First-principles data

At the r²SCAN+rVV10 level, Sr3MnAs3 (Pnma, orthorhombic) shows a shortest Mn–As distance of 2.55 angstrom and a shortest Sr–As distance of 3.03 angstrom.
According to r²SCAN, Na3TaF8 (sodium octafluorotantalate) (C2/c, monoclinic) has an rms displacement of F along the a axis at 298 K of 0.133 angstrom, a r.m.s. amplitude of vibration of fluorine parallel to the b axis at 298 K of 0.134 angstrom and a F c-axis RMS displacement at 298 K of 0.142 angstrom.
At the r²SCAN+U level, BiCrGeO6 (P4_2nm, tetragonal) (at a temperature of 300 K) shows a κ_L ∥ a (within one 100 nm grain) of 8.7 W m-1 K-1, a b-axis κ_ph within one 100 nm crystallite of 8.7 W m-1 K-1 and a grain-interior phonon thermal conductivity parallel to c at 100 nm grain size of 7.9 W m-1 K-1.
According to r²SCAN, the (001) surface of Ho2Al3Si2 (C2/m) (ending in Si over Ho) has a mean tensile surface stress (τ_11 + τ_22)/2 of 2.3 N/m.
At the r²SCAN+rVV10 level, MgSnBi2 (I-42d, tetragonal) (remark: without LO-TO splitting) shows a highest Γ-point phonon frequency of 239 1/cm.
At the r²SCAN with spin–orbit coupling level, BiTaO4 (bismuth tantalate) (Pnc2, orthorhombic) shows a r2SCAN gap with SOC of 3.20 eV. Experiment gives BiTaO4 (P-1) a band gap of 3.06 eV (powder, UV-vis diffuse reflectance).
According to r²SCAN+rVV10, Hg2CdSe3 (Cc) has a B_0 of 54 GPa.
At the HSE level, YIn3S6 (P2_1/m, monoclinic) shows a calculated direct band gap of 2.19 eV and a calculated E_gap with SO coupling of 1.99 eV.
At the GGA-PBEsol level, BaHfSb2O8 (C2/m, monoclinic) (in the BaHfAs2O8 lattice) (remark: without LO-TO splitting) shows a highest Γ-point phonon frequency of 849 1/cm.
According to r²SCAN+rVV10, SrBi2 (P2_1/m, monoclinic) has an elastic tensor component C44 of 21.4 GPa, an elastic tensor component C55 of 16.4 GPa, an elastic tensor component C66 of 29.7 GPa, an elastic tensor component C15 of -2.3 GPa, an elastic tensor component C25 of -3.4 GPa and an elastic tensor component C35 of -1.7 GPa.
At the r²SCAN with HSE06 band edges level, La on Ca's site in CaCu2O4 (I41/a) (in equilibrium with the phases into which the crystal would decompose) (remark: further charges may be stable) shows a defect formation energy at mid-gap of -0.72 eV.
At the PET-OMAD-S (machine-learned potential) level, ordered CdS0.4Se0.6 (R-3m, rhombohedral) shows a softest optical mode frequency at q = 0 (negative if unstable) of 42.80 1/cm.